{"formula": "1:2 ordered perovskite Ba₃MgNb₂O₉(0001)/hexagonal ZnO(112̄0) junction", "xc": "r2SCAN+rVV10 with HSE06 band edges", "valence offset (film less substrate) [eV]": -0.228, "conduction offset (film less substrate) [eV]": 1.51}
{"formula": "Au2 F7 Rb1", "sg": "C2/c", "xc": "r2SCAN", "mean electron mass [electron masses]": 3.00}
{"formula": "Mo(110)/scheelite-type CaWO₄(001) interface", "xc": "r2SCAN+rVV10 with HSE06 band edges", "electron barrier [eV]": 1.32}
{"formula": "Au4 Ba3", "sg": "Cmcm", "xc": "r2SCAN", "interband ε2 (3 eV)": 6.3, "interband ε2 (5 eV)": 5.8}
{"formula": "La2O2Te", "sg": "I4/mmm", "case": "at 300 K", "xc": "r2SCAN", "frequency below which heat is carried in 100 nm grains (50%) [cm-1]": 76, "frequency below which heat is carried in 100 nm grains (90%) [cm-1]": 339}
{"formula": "Cu2 Mg4 Y1", "sg": "P4₂/mnm", "xc": "r2SCAN", "reflectance (450 nm) [%]": 64, "reflectance (550 nm) [%]": 67, "reflectance (633 nm) [%]": 73, "reflectance (650 nm) [%]": 74}
{"formula": "Zr3S5Se", "sg": "R3", "xc": "rVV10", "lowest optical phonon at the zone centre (negative if imaginary) [cm⁻¹]": 59.36}
{"formula": "Ga1 Rh1 Ru1 V1", "sg": "P4mm", "xc": "r2SCAN", "unscreened plasma energy of free electrons [eV]": 3.24, "least unscreened plasma energy over polarisations [eV]": 1.82, "lowest plasmon [eV]": 19.85, "sunlight absorbed by an opaque piece [%]": 44, "daylight through a 10 nm film [%]": 15, "width of hyperbolic range [eV]": 0.00}
{"formula": "GeTe", "sg": "Pnma", "xc": "r2SCAN+rVV10", "rms displacement at 298 K (Ge, a) [Å]": 0.144, "rms displacement at 298 K (Ge, b) [Å]": 0.126, "rms displacement at 298 K (Ge, c) [Å]": 0.145, "rms displacement at 298 K (Te, a) [Å]": 0.135, "rms displacement at 298 K (Te, b) [Å]": 0.111, "rms displacement at 298 K (Te, c) [Å]": 0.141}
{"formula": "Mg1 O4 Sn3", "sg": "Amm2", "xc": "r2SCAN+rVV10", "volume [Å³ per atom]": 17.1}
{"formula": "In1 Rh3 Sc2", "sg": "P4/mmm", "xc": "r2SCAN", "states at the Fermi level [per eV per atom]": 0.30}
{"formula": "Al5 As4 Bi3 Ga2", "sg": "R3m", "case": "at the lattice parameters of Ga₂Al₅P₄Bi₃", "xc": "r2SCAN", "mean distance to the nearest neighbour [Å]": 2.485, "mean distance from the As site to its 4 nearest neighbours [Å]": 2.469}
{"formula": "zirconium impurity on the Ti site at the C49 TiSi₂(010)/Si₀.₅Ge₀.₅(001) interface", "case": "0.81×10¹⁴ cm⁻²", "xc": "r2SCAN", "remark": "an idealized interface; this method failed its lab check", "segregation energy (from the interior of C49-TiSi2) [eV]": -0.45, "shift of the electron barrier (doped less clean) [eV]": 0.01}
{"formula": "C3 Nb1 Ta1 W2", "sg": "R3m", "xc": "PET-MAD-S 1.6 (machine-learned potential)", "lowest optical phonon at the zone centre (negative if imaginary) [cm⁻¹]": 60.25}
{"formula": "amorphous Ta54Nb46 oxide", "xc": "r2SCAN+rVV10", "remark": "a learned potential made the glass; the cells have voids", "mean Born charge (Nb) [e]": 6.12, "mean Born charge (O) [e]": -2.47, "mean Born charge (Ta) [e]": 6.25}
{"formula": "SrAcCuO4", "sg": "Cmcm", "xc": "r2SCAN", "hole mass (along a) [m_e]": 0.29, "hole mass (along c) [m_e]": 0.30}
{"formula": "LiAg2PCl6", "sg": "R3", "xc": "rev-vdW-DF2", "volume [Å³ per atom]": 31.8}
{"formula": "Co6 Sc12 Sn1", "sg": "Im3̄", "xc": "r2SCAN", "field gradient Vzz (Sc) [×10²¹ V/m²]": -2.08, "field gradient's asymmetry (Sc)": 0.41, "quadrupole coupling size (Sc) [MHz]": 11.0, "highest NQR line (Sc) [MHz]": 2.32, "field gradient Vzz (Co) [×10²¹ V/m²]": 6.32, "field gradient's asymmetry (Co)": 0.65}
{"formula": "Zn5 Zr3", "sg": "Amm2", "xc": "r2SCAN", "interband ε2 (3 eV)": 17, "interband ε2 (5 eV)": 7.9}
{"formula": "β-Ga2O3/β-Al1.25In0.25Ga0.5O3 on β-Al1.25In0.5Ga0.25O3(010)", "xc": "a dielectric-dependent hybrid + SOC", "remark": "this method failed a lab check: barrier for holes", "hole barrier from the first layer into the second [eV]": 0.146}
{"formula": "Ir1 Na1 O6 Sr3", "sg": "R3̄c", "xc": "r2SCAN", "distance to the next valence band of its spin [eV]": 0.00}
{"formula": "Sr2InAlO5", "sg": "Cmc21", "xc": "r2SCAN", "electron mass (along a) [m_e]": 0.34, "electron mass (along b) [m_e]": 0.37, "electron mass (along c) [m_e]": 0.42}
{"formula": "Hf2MoB2", "sg": "P4/mbm", "xc": "r2SCAN", "mean Bader charge (Hf) [e]": 1.56, "mean Bader charge (Mo) [e]": -0.32, "mean Bader charge (B) [e]": -1.40}
{"formula": "C10H7FN2O2", "sg": "P21", "xc": "r2SCAN+rVV10", "volume [Å³ per atom]": 9.6, "experiment": "volume = 10.26 Å³/atom (293 K, diffraction)"}
{"formula": "Ir3 Ru1", "sg": "Pmmm", "xc": "vdW-DF2", "remark": "doubtful", "mean Fermi velocity [10⁵ m/s]": 4.792}
{"formula": "NbAgAu", "sg": "P4/nmm", "xc": "r2SCAN", "calculated band gap with spin-orbit coupling [eV]": 0.00}
{"formula": "VNiRuGa", "sg": "F-43m", "xc": "r2SCAN", "colour CIELAB (L*)": 77, "colour CIELAB (a*)": 1, "colour CIELAB (b*)": -4, "colour CIELAB (C*)": 4}
{"formula": "Co1 Ge2 La5", "sg": "Pnma", "xc": "r2SCAN", "volume [Å³ per atom]": 28.4}
{"formula": "Rb2Gd4Cu4S9", "sg": "C2/m", "xc": "r2SCAN", "bulk over shear modulus": 1.68, "longitudinal sound speed [km/s]": 4.43, "transverse sound speed [km/s]": 2.55, "mean sound speed [km/s]": 2.83, "Debye temperature [K]": 300, "minimum lattice thermal conductivity [W/(m K)]": 0.67}
{"formula": "InAlTe2", "sg": "I4/mcm", "xc": "r2SCAN + SOC", "valence spin splitting [meV]": 0.00, "valence spin splitting coefficient α [eV Å]": 0.00, "conduction spin splitting [meV]": 0.00, "conduction spin splitting coefficient α [eV Å]": 0.00}
{"formula": "Fr1 S2 Sc1", "sg": "P6₃/mmc", "xc": "SG4", "hole mass (harmonic mean over directions) [m_e]": 0.486, "shear modulus (Hill average) [GPa]": 30.51, "Young's modulus (Hill average) [GPa]": 76.19, "elastic constant C11 [GPa]": 87.83, "elastic constant C12 [GPa]": 30.26}
{"formula": "ScAlTeO6", "sg": "P321", "xc": "HSE06", "lattice thermal conductivity along a at 300 K by the Boltzmann equation in HSE06 [W/(m K)]": 10.07, "lattice thermal conductivity along b at 300 K by the Boltzmann equation in HSE06 [W/(m K)]": 10.07, "lattice thermal conductivity along c at 300 K by the Boltzmann equation in HSE06 [W/(m K)]": 10.79, "free path beyond which half of the heat is carried at 300 K by the Boltzmann equation in HSE06 [nm]": 65.0, "mean lattice thermal conductivity with one isotope of each element at 300 K by the Boltzmann equation in HSE06 [W/(m K)]": 10.46, "share of the heat-carrying phonons' scattering that is by four-phonon collisions at 300 K by the Boltzmann equation in HSE06 [%]": 1.7}